DFT results

FeVO4·H2O (P-1) by r2SCAN+U (remark: without LO-TO splitting) -> ω_max(Γ) 3563 cm-1
PoCl (C2/m), +1.5% biaxial strain in the (001) plane by r2SCAN+D3(BJ) (remark: without LO-TO splitting) -> ω_max(Γ) 252 cm-1
Ca2LaTaO6 (P21/c) by MACE-MPA-0 (machine-learned potential) (remark: without LO-TO splitting) -> ω_max(Γ) 732 cm-1
HfSn2GeO8 (Imm2) by PBEsol (remark: without LO-TO splitting) -> ω_max(Γ) 780 cm-1
AuSe2O5 (C2/c) by r2SCAN+rVV10 (remark: without LO-TO splitting) -> ω_max(Γ) 805 cm-1
CrVO2 (R-3m), using the VMoO2 cell parameters by SevenNet-l3i5 (machine-learned potential) (remark: without LO-TO splitting) -> ω_max(Γ) 842 cm-1
Ga2Au2Te3Se (C2) by r2SCAN (remark: without LO-TO splitting) -> ω_max(Γ) 215 cm-1
inverse spinel SnZn2O4 (Imma) by r2SCAN (remark: without LO-TO splitting) -> ω_max(Γ) 648 cm-1; vs measured: SnZn2O4 (inverse spinel, Fd-3m): highest zone-centre phonon 667 cm⁻¹ (ceramic, 300 K, Raman spectroscopy)
Si3Ge7 (R3m), (0001) in-plane biaxial strain of -1% by PET-OMat-S (machine-learned potential) (remark: without LO-TO splitting) -> ω_max(Γ) 466 cm-1
Zn7Zr (Fm-3m) by PBEsol (remark: without LO-TO splitting) -> ω_max(Γ) 241 cm-1
GdScO3 (R-3) by r2SCAN (remark: without LO-TO splitting) -> ω_max(Γ) 614 cm-1; vs measured: GdScO3 (Pnma): highest zone-centre phonon 669 cm⁻¹ (single crystal, polarized Raman scattering at room temperature)
AlNiPdTi (F-43m) by EAM (force field) (remark: without LO-TO splitting) -> ω_max(Γ) 234 cm-1
Cs2KTbCl6 (Fm-3m) by r2SCAN+rVV10 (remark: has imaginary modes; without LO-TO splitting) -> ω_max(Γ) 299 cm-1
BiAgCaSr (F-43m) by PBEsol (remark: without LO-TO splitting) -> ω_max(Γ) 145 cm-1
EuCsAsS3 (P21/c) by r2SCAN+rVV10 (remark: without LO-TO splitting) -> ω_max(Γ) 376 cm-1
Cd2SSe (I41/amd) by CHGNet 0.3.0 (machine-learned potential) (remark: without LO-TO splitting) -> ω_max(Γ) 155 cm-1